DFT results

According to r²SCAN, tetragonal SnGaPt<sub>5</sub> (P4/mmm) has a computed energy gap of 0.00 eV.
At the r²SCAN level, 27H-carborundum (+0.5% uniaxial strain along [11-20]) shows a computed energy gap of 2.27 eV. As measured, unstrained SiC (4H, P63mc) has a band gap of 3.25 eV (298 K).
According to HSE06, orthorhombic LuSeCl (Pmmn) has a computed energy gap of 3.06 eV.
At the r²SCAN level, tetragonal FeRu<sub>2</sub>Si (P4/mmm) shows a computed energy gap of 0.00 eV.
According to HSE06, orthorhombic IrPTe (Pca2<sub>1</sub>) has a computed energy gap of 1.37 eV.
According to r²SCAN, hexagonal Sc<sub>3</sub>LaSi<sub>3</sub> (P6<sub>3</sub>/mmc) has a computed energy gap of 0.00 eV.
According to mTASK, monoclinic Pt<sub>2</sub>Co<sub>3</sub>Fe (P2/m) has a computed energy gap of 0.00 eV.
At the r²SCAN+rVV10 level, rock-salt holmium monoantimonide (no spin) (remark: 4f levels left out) shows a computed energy gap of 0.00 eV.
At the r²SCAN+D4 level, rhombohedral Ir<sub>2</sub>La<sub>4</sub>I (R-3m) shows a computed energy gap of 0.00 eV.
According to HSE06, monoclinic Ti<sub>3</sub>Mn<sub>5</sub>CaSr<sub>7</sub>O<sub>24</sub> (Cm) has a computed energy gap of 1.80 eV.
According to sX-LDA, wurtz-stannite Cu<sub>2</sub>MgSiS<sub>4</sub> (-2.4% biaxial strain in the (010) plane) has a computed energy gap of 3.15 eV. In experiments on unstrained Cu2MgSiS4 (Pmn21), the band gap is 3.2 eV (powder, UV/Vis/NIR diffuse reflectance).
At the HSE06 level, monoclinic VTl<sub>2</sub>CsBr<sub>8</sub> (P2/m) shows a computed energy gap of 0.20 eV.